DFT results

1. BiCu2F6 [No. 12]: r²SCAN phonon entropy at 50 K 36.9 J/(mol K), phonon entropy at 100 K 100.8 J/(mol K), phonon entropy at 200 K 208.8 J/(mol K), phonon entropy at 298 K 287.1 J/(mol K), phonon entropy at 600 K 435.6 J/(mol K), phonon entropy at 1000 K 548.1 J/(mol K)
2. melt-quenched amorphous Si-B-P-O (cation ratio Si:B:P = 71:24:5): r2SCAN+rVV10 (remark: a learned potential made the glass; the cells have voids) vibrational entropy at 300 K 1.67 k_B per atom, zero-point energy (ZPE) 111 meV/atom
3. AsNdORu [No. 129]: PBEsol+DMFT electronic specific heat coefficient 2.720 mJ/(mol K²)
4. AuRu2Y3 [No. 123]: r²SCAN distance to the convex hull 0.0 meV/atom, cohesive energy of the solid 5.28 eV/atom, density of states at the Fermi energy 0.49 per eV per atom, γ_bare 6.96 mJ/(mol K²), ρ_calc 8.90 g cm⁻³, SOC-corrected formation energy -0.559 eV/atom
5. Fe4MnTa [No. 216]: r²SCAN distance to the convex hull 0.0 meV/atom, cohesive energy of the solid 5.08 eV/atom, density of states at the Fermi energy 0.44 per eV per atom, γ_bare 6.18 mJ/(mol K²), ρ_calc 9.79 g cm⁻³, SOC-corrected formation energy -0.108 eV/atom
6. HO5SSm [No. 14]: r²SCAN heat capacity C_v at 50 K 22.4 J/(mol K), heat capacity C_v at 100 K 56.0 J/(mol K), heat capacity C_v at 200 K 97.6 J/(mol K), heat capacity C_v at 298 K 124.8 J/(mol K), heat capacity C_v at 600 K 164.8 J/(mol K), heat capacity C_v at 1000 K 181.6 J/(mol K)
7. Co2Mg3 [No. 164]: PBEsol+DMFT electronic specific heat coefficient 35.040 mJ/(mol K²)
8. LaScSi [I4/mmm]: r²SCAN phonon entropy at 50 K 10.5 J/(mol K), phonon entropy at 100 K 35.1 J/(mol K), phonon entropy at 200 K 75.6 J/(mol K), phonon entropy at 298 K 102.9 J/(mol K), phonon entropy at 600 K 153.6 J/(mol K), phonon entropy at 1000 K 191.7 J/(mol K)
9. Ag4MnS6Sb2 [No. 14]: r²SCAN heat capacity C_v at 50 K 133 J/(mol K), heat capacity C_v at 100 K 216 J/(mol K), heat capacity C_v at 200 K 285 J/(mol K), heat capacity C_v at 298 K 304 J/(mol K), heat capacity C_v at 600 K 318 J/(mol K), heat capacity C_v at 1000 K 322 J/(mol K)
10. CoTi2 [No. 139], +1.2% strain applied along the [110] axis: PBEsol+DMFT electronic specific heat coefficient 9.027 mJ/(mol K²) [experiment: CoTi2 (Fd-3m): Sommerfeld coefficient 5.85 mJ/(mol K²) (by heat capacity, on a single crystal)]
11. Ge2Ni3 [No. 166]: r2SCAN, harmonic vibrational entropy S_vib at 298 K (r2SCAN) 151.0 J/(mol K), highest Γ-point phonon frequency without LO-TO splitting (r2SCAN) 353 cm^-1, max. imag. phonon freq. (r2SCAN, listed as negative, 0 if none) 0 cm^-1, softest optical mode frequency at the Γ point (r2SCAN, negative for an unstable mode) 89 cm^-1, centre of gravity of the r²SCAN vibrational density of states 188 cm^-1, r2SCAN zero-point vibrational energy 34.9 meV/atom
12. BiCu3Mn4O12 [Im-3]: r2SCAN+U distance to the convex hull 17 meV/atom, density of states at the Fermi energy 0.14 per eV per atom, γ_bare 6.6 mJ/(mol K²), ρ_calc 6.92 g cm⁻³, SOC-corrected formation energy -1.476 eV/atom
13. CoNi5Ru4 [No. 10]: PBEsol+DMFT electronic specific heat coefficient 102.8 mJ/(mol K²)
14. Al3Ti2Zn (100) [No. 65], 3.8 Å thick film: PBEsol+DMFT electronic specific heat coefficient 21.000 mJ/(mol K²)
15. Ba2MgPd4Ga3 [P-4m2]: r²SCAN distance to the convex hull 43 meV/atom, cohesive energy of the solid 3.75 eV/atom, density of states at the Fermi energy 0.50 per eV per atom, γ_bare 11.9 mJ/(mol K²), ρ_calc 7.15 g cm⁻³
16. Cu3Pt [No. 47]: GGA-PBEsol frequency of the lowest Γ-point optical mode (negative values denote imaginary frequencies) 108.7 cm^-1, linear CTE α_avg (300 K) 11.79 ×10⁻⁶ K⁻¹, overall Grueneisen parameter (T = 300 K) 2.113, heat capacity at constant pressure (300 K) 97.72 J/(mol K), standard entropy at 298.15 K 136.08 J/(mol K)